First-principles data

LiThNTe (R-3m)
functional: PET-MAD-S 1.6 (machine-learned potential)
lowest Γ-point phonon frequency excluding acoustic modes (imaginary reported as negative): 65.13 cm-1

Ti7Cl16 (P21/c)
functional: r²SCAN+U
atomic volume: 24.3 Å^3/atom
observed: Ti7Cl16 (Pnnm): volume 21.57 Å³/atom (diffraction)

BaAu2GaSn (P4/nmm)
functional: DFT (r2SCAN)
L* (CIELAB colour): 81
CIE a*: -3
b*: 8
C* value in CIELAB color space: 8

BaFeP (P4/nmm), neutral Fe vacancy, 24-atom cell
functional: DFT (r2SCAN)
average DOS within approximately ±0.4 eV of the Fermi level: 0.759 states/eV per atom

AgAl (P21/m)
functional: DFT (r2SCAN)
atomic volume: 16.8 Å^3/atom
observed: AgAl (R-3m): volume 17.18 Å³/atom (diffraction)

Fe3Si (100) (Fm-3m)/CuAl (001) (C2/m) stack
functional: r²SCAN+rVV10
work of separation (WoS): 4.14 J m-2
shortest interatomic distance across the interface: 2.43 Å
contact potential difference: 0.165 eV

RaIn2P2 (P63/mmc), Pb atom occupying an In lattice site (Pb_In), 1 in 12
functional: MGGAC
remark: doubtful
total magnetization of the cell: 0.333 μB
maximum atom-resolved spin moment: 0.061 μB

ScMoO4 (Pbcn)
functional: a search for hops corrected in HSE06 (with a learned potential, which alone relaxed some or all structures)
energy barrier for interstitial hydrogen migration in three dimensions with the HSE06 hybrid functional: 1.02 eV

MgNb3O8 (Cm)
functional: DFT (r2SCAN)
principal EFG component Vzz at the Mg site: -0.34 ×10²¹ V/m²
Mg quadrupolar asymmetry parameter ηQ: 0.39
magnitude of e²qQ/h at the Mg site: 1.66 MHz
highest zero-field quadrupole resonance frequency of the Mg nuclei: 0.483 MHz

SrIr6In12 (R-3m)
functional: DFT (r2SCAN)
average Bader volume per Sr atom: 23.4 Å³
average Bader volume per Ir atom: 24.9 Å³
average Bader volume per In atom: 20.0 Å³

Tl2ZnSnTe4 (I-42m)
functional: r²SCAN+rVV10
average Bader volume per Tl atom: 28.9 Å³
average Bader volume per Zn atom: 16.3 Å³
average Bader volume per Sn atom: 23.4 Å³
average Bader volume per Te atom: 38.7 Å³

Sr2SnSbAs (P21/m), at 600 K
functional: r²SCAN+rVV10
κL along a: 0.68 W m-1 K-1
κL,b: 1.3 W m-1 K-1
c-axis lattice thermal conductivity: 0.84 W m-1 K-1